Simulation summary

1. Ba<sub>3</sub>Pt<sub>3</sub>Zn in C2/m: r²SCAN states at the Fermi level per eV per atom of its element (Ba 5d) 0.36, states at the Fermi level per eV per atom of its element (Pt 5d) 0.12, states at the Fermi level per eV per atom of its element (Zn 3d) 0.006
2. Ta5Si3 on 4H-SiC(000-1): r²SCAN interface energy 2.57 J/m²
3. Ca<sub>3</sub>Pd<sub>8</sub>Sb in R3m: r²SCAN mean Bader charge (Ca) 1.39 e, mean Bader charge (Pd) -0.52 e, mean Bader charge (Sb) 0.01 e
4. TaFe<sub>4</sub>Ru in F-43m, Mössbauer hyperfine parameters of 99Ru: r²SCAN isomer shift against Ru metal (Ru) -0.18 mm/s, quadrupole coupling (Ru) 0.00 mm/s
5. Sr<sub>4</sub>OF<sub>6</sub> in P4<sub>2</sub>/nmc: r²SCAN mean Bader basin volume (Sr) 17.3 Å³, mean Bader basin volume (O) 22.5 Å³, mean Bader basin volume (F) 16.8 Å³
6. Y2Pd4GaSi3 in P-4m2: r²SCAN reflectance (450 nm) 44 %, reflectance (550 nm) 55 %, reflectance (633 nm) 55 %, reflectance (650 nm) 56 %
7. Rh2O3(III)-type In<sub>2</sub>O<sub>3</sub>: r²SCAN strongest infrared line 286 cm-1, strongest infrared line's intensity 554 km/mol, total infrared intensity 3412 km/mol, highest polar longitudinal frequency 614 cm-1
8. RbMnSe2 in I-4m2: r2SCAN+rVV10 field gradient Vzz (Rb) -2.53 ×10²¹ V/m², field gradient's asymmetry (Rb) 0.00, quadrupole coupling size (Rb) 8.17 MHz, highest NQR line (Rb) 4.08 MHz, field gradient Vzz (Mn) 0.72 ×10²¹ V/m², field gradient's asymmetry (Mn) 0.00
9. olivine-type Er<sub>2</sub>ZnS<sub>4</sub>: r²SCAN mean Bader charge (Er) 2.01 e, mean Bader charge (Zn) 0.95 e, mean Bader charge (S) -1.25 e
10. TiSnO<sub>4</sub> in Cm, nitrogen substitutional on oxygen, Wyckoff position 2a at (0.79, 0, 0.45), chemical potentials most favourable to the defect: r2SCAN with HSE06 band edges formation energy with Fermi level in mid gap 2.80 eV
11. Na<sub>2</sub>LiTiCl<sub>6</sub> in P1: r2SCAN+U formation energy -1.99 eV per atom
12. Sc<sub>2</sub>GaSn<sub>3</sub> in I4<sub>1</sub>/amd, (001)-oriented surface, film thickness 15.1 Å: r²SCAN surface energy 0.89 J/m²
13. Sc2TiRh5Si2 in P4/mbm: r²SCAN volume 15.1 Å³ per atom
14. CsCoRe<sub>2</sub>O<sub>8</sub> in C2/m: r2SCAN+U effective density of valence states at 300 K 1.6e+20 per cm³, distance to the next valence band of its spin 0.05 eV, distance to the valence top of the other spin 1.23 eV
15. Ti2TaMo2 in R-3m: r²SCAN absorption of a small sphere in water (400 to 700 nm) 11 μm²/μm³, absorption of a small sphere in water (700 to 1350 nm) 4.3 μm²/μm³
16. SmCuPb in P63/mmc: r²SCAN states at Fermi level with spin-orbit coupling 0.29 per eV per atom
17. AgReO<sub>4</sub> in I4<sub>1</sub>/a: r²SCAN elastic constant (C16) 0.7 GPa
18. BeCdSi2As4 in I-4: HSE06 calculated band gap 1.80 eV
19. CaIn<sub>2</sub>As<sub>2</sub> in R-3m, at T = 300 K: r2SCAN+rVV10 median free path (heat carriers) 42 nm, median speed (heat carriers) 1.9 km/s, median lifetime (heat carriers) 21 ps
20. CaPd2Sn in Pmmn, neutral Pd-on-Sn antisite, 32-atom cell: mBEEF density of states within about 0.4 eV of the Fermi level 0.401 states/eV per atom
21. Y<sub>6</sub>CS<sub>2</sub> in C2/m: r2SCAN+rVV10 elastic constant (C46) 12.9 GPa
22. ordered Cd<sub>0.4</sub>Mg<sub>0.6</sub>S<sub>0.6</sub>Se<sub>0.4</sub> in Imm2: r²SCAN hole mass (harmonic mean over directions) 0.554 m_e
23. Mg<sub>6</sub>HfO<sub>8</sub> in Fm-3m, at T = 300 K: r²SCAN frequency below which heat is carried in 100 nm grains (50%) 107 cm-1, frequency below which heat is carried in 100 nm grains (90%) 288 cm-1
24. Sr<sub>3</sub>Ce(CO<sub>3</sub>)<sub>3</sub>(PO<sub>4</sub>) in R3m: r2SCAN+U volume 12.9 Å³ per atom; vs observed: volume 12.88 Å³/atom (diffraction)
25. Na2ZnGeO4 in Pc, electrons: r2SCAN+SOC Seebeck coefficient at 600 K (doping 1e+18 per cm³) -460 μV/K, Seebeck coefficient at 600 K (doping 1e+19 per cm³) -266 μV/K, Seebeck coefficient at 600 K (doping 1e+20 per cm³) -101 μV/K
26. Be<sub>2</sub>Zn<sub>3</sub>S<sub>4</sub>Se in I-4m2: r²SCAN static dielectric constant 8.2
27. Ba<sub>2</sub>MgBi<sub>2</sub> in Cmc2<sub>1</sub>: r2SCAN+rVV10 distance to the next valence band 0.05 eV
28. ZrIr<sub>2</sub>Pd in P4/mmm: r²SCAN density of states within about 0.2 eV of the Fermi level 0.625 states/eV per atom, mean Fermi velocity 4.914 10⁵ m/s, shear modulus (Hill average) 134.5 GPa, Young's modulus (Hill average) 342.9 GPa, elastic constant C11 392.8 GPa, elastic constant C12 172.4 GPa
29. BaMg<sub>6</sub>Ag<sub>2</sub> in P4/mmm: r²SCAN unscreened plasma energy of free electrons 5.90 eV, least unscreened plasma energy over polarisations 4.62 eV, lowest plasmon 9.37 eV, plasmonic quality −ε1/ε2 at 633 nm 1.3, sunlight absorbed by an opaque piece 19 %, daylight through a 10 nm film 27 %
30. MoPd<sub>6</sub>Ga in P4/mmm: r²SCAN formation energy -0.25 eV per atom
31. CaGaGe in P6<sub>3</sub>/mmc: r²SCAN resistivity times mean free path along worst axis 64.4 ×10⁻¹⁶ Ω m²
32. TlGaSe2 in I4/mcm, electrons: r2SCAN+SOC (remark: The undoped crystal's own electrons and holes change the coefficient by 10 μV/K or more up to 10¹⁸ per cm³ at 600 K and up to 10¹⁹ at 900 K, and the second set's often at heavier doping and lower temperature too. Those values hang on the gap, and on giving electrons and holes the same relaxation time. r2SCAN usually makes a gap too narrow. HSE06 gives these bands a gap of 0.73 eV) Seebeck coefficient at 600 K (doping 1e+18 per cm³) -450 μV/K, Seebeck coefficient at 600 K (doping 1e+19 per cm³) -284 μV/K, Seebeck coefficient at 600 K (doping 1e+20 per cm³) -123 μV/K